{"formula": "Co4La5", "sg": "C2/m, No. 12", "xc": "r2SCAN", "resistivity times mean free path along worst axis [×10⁻¹⁶ Ω m²]": 53.6}
{"formula": "1L WS2 with a monoclinic Nb2O5 (100) overlayer", "xc": "r2SCAN+rVV10", "remark": "this method missed its lab check", "static permittivity of the film's bulk crystal along the normal": 39.3, "electronic permittivity of the film's bulk crystal along the normal": 5.78}
{"formula": "Ta2BeCo3", "sg": "R-3m", "case": "on the lattice of Ta2BeNb3", "xc": "HSE06", "density of states within about 0.2 eV of the Fermi level [states/eV per atom]": 0.434, "spin polarisation near the Fermi level [%]": -32.91, "largest spin moment on one atom [μB]": 2.270}
{"formula": "CrVGeC", "sg": "P-3m1, No. 164", "xc": "r2SCAN", "nearest neighbours (Cr–C) [Å]": 2.02, "nearest neighbours (V–C) [Å]": 2.03, "nearest neighbours (V–Ge) [Å]": 2.63}
{"formula": "Al8Co", "sg": "I4/mmm, No. 139", "xc": "LDA", "density of states within about 0.2 eV of the Fermi level [states/eV per atom]": 0.540}
{"formula": "Al2Pt9Fe", "sg": "P4/mmm, No. 123", "xc": "r2SCAN", "log moment slope with log volume": 0.26, "hydrostatic bulk modulus [GPa]": 249}
{"formula": "RuTl2OF5", "sg": "I4mm, No. 107", "xc": "r2SCAN shifted to the HSE06 gap", "refractive index at 589 nm (across c)": 1.92, "refractive index at 589 nm (along c)": 2.03}
{"formula": "trigonal Se", "sg": "P3121, No. 152", "case": "(0001) plane strained biaxially by -3%, remaining dimensions unchanged", "xc": "HSE06+D3(BJ)", "calculated band gap [eV]": 1.46, "measured": "unstrained Se (hexagonal selenium, P3121): band gap = 1.8 eV (quoted experimental value)"}
{"formula": "Be2Cu2O5", "sg": "P2221, No. 17", "xc": "r2SCAN", "volume [Å³ per atom]": 9.2}
{"formula": "C12H14CoN4O5Se2", "sg": "P-1", "xc": "r2SCAN+rVV10", "elastic constant (C11) [GPa]": 23.0, "elastic constant (C12) [GPa]": 8.2, "elastic constant (C13) [GPa]": 17.4, "elastic constant (C22) [GPa]": 35.2, "elastic constant (C23) [GPa]": 14.3, "elastic constant (C33) [GPa]": 78.2}
{"formula": "La6P5Se", "sg": "C2/m", "xc": "r2SCAN+rVV10", "shear modulus [GPa]": 47.6, "Young's modulus [GPa]": 119, "Poisson ratio": 0.25, "density [g/cm³]": 5.33, "hydrostatic bulk modulus [GPa]": 78.7, "universal anisotropy index": 0.83}
{"formula": "Sr3YB3O9", "sg": "R-3, No. 148", "xc": "r2SCAN", "strongest infrared line [cm-1]": 1195, "strongest infrared line's intensity [km/mol]": 3763, "total infrared intensity [km/mol]": 12008, "highest polar longitudinal frequency [cm-1]": 1355}